Researchers measured USiO4 (coffinite (zircon type), I41/amd, 24 atoms per cell, hydrothermally grown, X-ray powder diffraction) and found that its volume of the unit cell is 306.4 Å³.

When Ca2MgSi2O7 (P-421m, Z = 2, diffraction) is measured, the volume of the unit cell is 310.4 Å³.

When Li2GeF6 (P321, Z = 3, diffraction) is measured, the volume of the unit cell is 283 Å³.

Researchers measured LiMgAs (cubic MgAgAs type (C1b, half-Heusler), F-43m, Z = 4, X-ray powder diffraction) and found that its volume of the unit cell is 236.4 Å³.

When BeH8SO8 (I-4c2, 72 atoms per cell, diffraction) is measured, the volume of the unit cell is 683.6 Å³.

When MnS (Fm-3m, 8 atoms per cell, diffraction) is measured, the volume of the unit cell is 143.9 Å³.

When Mn2VGa (Fm-3m, 16 atoms per cell, polycrystal, X-ray diffraction) is measured, the volume of the unit cell is 205.9 Å³.

When NaDyS2 (R-3m, hexagonal axes, Z = 3, powder, diffraction) is measured, the volume of the unit cell is 272.8 Å³.